Simulation summary

## KGaO2 (space group No. 164)
PBEsol results
remark: without LO-TO splitting
maximum zone-center phonon frequency (no LO-TO splitting): 539 1/cm

## MoFeCoSi (space group No. 216)
PBEsol results
remark: without LO-TO splitting
maximum zone-center phonon frequency (no LO-TO splitting): 300 1/cm

## C2H8Cl2MnN4O2 (space group No. 45)
r²SCAN+rVV10 results
remark: without LO-TO splitting
maximum zone-center phonon frequency (no LO-TO splitting): 3630 1/cm

## Li2CdI4 (space group No. 82)
r²SCAN+rVV10 results
remark: without LO-TO splitting
maximum zone-center phonon frequency (no LO-TO splitting): 312 1/cm

## Sc3ZnAl3Ge2 (space group P-62m)
PET-OMAD-S (machine-learned potential) results
remark: without LO-TO splitting
maximum zone-center phonon frequency (no LO-TO splitting): 319 1/cm

## Fe2Ni3Cu (space group No. 123)
SevenNet-0 (machine-learned potential) results
remark: without LO-TO splitting
maximum zone-center phonon frequency (no LO-TO splitting): 274 1/cm

## CdCoNiPb (space group No. 216)
PBEsol results
remark: without LO-TO splitting
maximum zone-center phonon frequency (no LO-TO splitting): 174 1/cm

## CdS (space group No. 136)
r2SCAN results
remark: without LO-TO splitting
maximum zone-center phonon frequency (no LO-TO splitting): 314 1/cm
measured: CdS (F-43m): highest zone-centre phonon = 246 cm⁻¹ (film, 4.1 nm, 100 K, in situ resonant Raman)